Calculated properties

Q: What does r2SCAN+rVV10 give for Sr2ZnBi2 (Pbcm, orthorhombic)?
A: The distance to the convex hull is 0.0 meV/atom, the E_coh is 3.00 eV atom⁻¹, the volumetric mass density is 6.55 g/cm³ and the formation energy per atom including spin-orbit coupling is -0.845 eV atom⁻¹.

Q: What does r2SCAN with HSE06 band edges give for CuW on top of SiO2 (remark: a learned potential made the glass; doubtful)?
A: The hole barrier height is 5.154 eV.

Q: What does r2SCAN+rVV10 give for RbPaI6 (C2/m, monoclinic)?
A: The centroid of the occupied I 5p PDOS (E_VBM = 0) is -1.59 eV.

Q: What does r²SCAN give for Fe2CoPt6 (Fmmm, orthorhombic)?
A: The average Bader charge of Fe is 0.94 e, the average Bader charge of Co is 0.57 e and the average Bader charge of Pt is -0.41 e.

Q: What does r²SCAN give for Au2Zn3 (Cmcm, orthorhombic)?
A: The bare conduction-electron plasma energy Ep is 7.80 eV, the minimum unscreened ħω_p over polarizations is 6.63 eV, the quasi-static Q_LSPR (−ε1/ε2) at 633 nm is 1.0, the solar-weighted absorptance of an optically thick sample is 23 %, the visible light transmittance of a 10 nm film is 26 % and the spectral width of the hyperbolic regime is 0.00 eV.

Q: What does r²SCAN give for the (001) face of Ca3CdO4 (Pmmn, orthorhombic)?
A: The γ_surf is 0.84 J/m2.

Task: estimate the r2SCAN+rVV10 result for La6GeAs3Cl2 (C2/m).
Answer: Ge 4p electron count per atom (filled states) 3.0, centre of gravity of the occupied Ge 4p states with respect to the Fermi energy -1.51 eV, As 4s electron count per atom (filled states) 1.4, centre of gravity of the occupied As 4s states with respect to the Fermi energy -10.61 eV, As 4p electron count per atom (filled states) 3.7 and centre of gravity of the occupied As 4p states with respect to the Fermi energy -2.74 eV

Task: estimate the r2SCAN+U result for CoTiF6 (R-3, rhombohedral).
Answer: Co 3d electron count per atom (filled states) 7.1, centroid of the occupied Co 3d PDOS (E_VBM = 0) -2.03 eV, Ti 3d electron count per atom (filled states) 1.7, centroid of the occupied Ti 3d PDOS (E_VBM = 0) -4.98 eV, F 2p electron count per atom (filled states) 5.6 and centroid of the occupied F 2p PDOS (E_VBM = 0) -3.90 eV

Experimentally, Ti3Ga (P63/mmc) has a volume of 16.54 Å³/atom (diffraction).
Q: What does r²SCAN give for Ti3Ga (Pm-3n, cubic)?
A: The volume is 16.2 Å³ per atom.

Q: What does r2SCAN+SOC give for KPt2S3 (R-3m, rhombohedral) (remark: The undoped crystal's own electrons and holes change the coefficient by 10 μV/K or more up to 10¹⁸ per cm³ at 900 K, and the second set's often at heavier doping and lower temperature too. Those values hang on the gap, and on giving electrons and holes the same relaxation time. r2SCAN usually makes a gap too narrow. HSE06 gives these bands a gap of 2.03 eV)?
A: The intrinsic Seebeck coefficient along the a axis at 900 K is -629 μV/K and the intrinsic Seebeck coefficient along the c axis at 900 K is -458 μV/K.

Q: What does r²SCAN give for Sr8MgAu2 (C2/m, monoclinic)?
A: The ωp is 2.07 eV, the r.m.s. Fermi speed is 2.83 ×10⁵ m/s, the ρ·λ is 36.0 ×10⁻¹⁶ Ω m², the smallest principal plasma frequency is 1.79 eV, the largest principal value of ωp is 2.26 eV and the ρλ along the most favorable axis is 31.1 ×10⁻¹⁶ Ω m².

Task: estimate the r2SCAN+U result for Pu(NO2)3 (R3m, rhombohedral).
Answer: distance to the convex hull 227 meV/atom and volumetric mass density 5.03 g/cm³

Q: What does r²SCAN give for KTl3(CO3)4 (R32, rhombohedral)?
A: The CIELAB lightness L* is 43, the CIELAB red-green coordinate a* is -7, the b* coordinate in CIELAB colour space is 7 and the chroma (C*ab) is 10.

Q: What does r2SCAN+rVV10 give for AgCu2Se2 (P-3m1, trigonal)?
A: The reflectivity (450 nm) is 32 %, the reflectivity (550 nm) is 23 %, the reflectivity (633 nm) is 11 % and the reflectivity (650 nm) is 12 %.

Q: What does r²SCAN give for Mg2Zr2Zn15 (R-3m, rhombohedral)?
A: The 4d-projected local density of states at the Fermi level per eV per zirconium atom is 0.97 and the 3d-projected local density of states at the Fermi level per eV per zinc atom is 0.006.

Q: What does r²SCAN give for the (110) face of chalcopyrite MgGeP2?
A: The surface IP is 5.68 eV.

Task: estimate the GAM result for Mg3Cd3S4Se2 (P3m1, trigonal) (+3% equibiaxial strain in (0001)).
Answer: conduction-band effective mass 0.19 m₀

Q: What does HSE give for Tl3NbSe2S2 (Fmm2, orthorhombic)?
A: The calculated band gap is 2.32 eV.

Task: estimate the r2SCAN+rVV10 with HSE06 band edges result for RuP2 (101) (Pnnm) on RuS2 (100) (Pa-3).
Answer: ΔEv (RuP2 relative to RuS2) 0.701 eV and ΔEc (RuP2 relative to RuS2) -0.00180 eV

Q: What does r²SCAN give for CoPtNi2Si4 (I4mm, tetragonal) (+1.2% equibiaxial strain in (001))?
A: The lattice strain perpendicular to the (001) planes is -1.245 %.

Q: What does r²SCAN give for the (110) face of CaSiP2 (I-42d, tetragonal) (top layer P, then CaSi, from the bulk band edges)?
A: The surface IP is 4.26 eV.

Task: estimate the r2SCAN+rVV10 result for CsAgZrSeS2 (P21/m, monoclinic).
Answer: volume 26.4 Å³ per atom

Task: estimate the DFT-LDA result for AuC6F5 (Cmcm, orthorhombic).
Answer: calculated Eg^dir 2.609 eV

Q: What does r²SCAN give for Pd5AgAl6 (P2/m, monoclinic)?
A: The reflectivity (450 nm) is 40 %, the reflectivity (550 nm) is 18 %, the reflectivity (633 nm) is 82 % and the reflectivity (650 nm) is 86 %.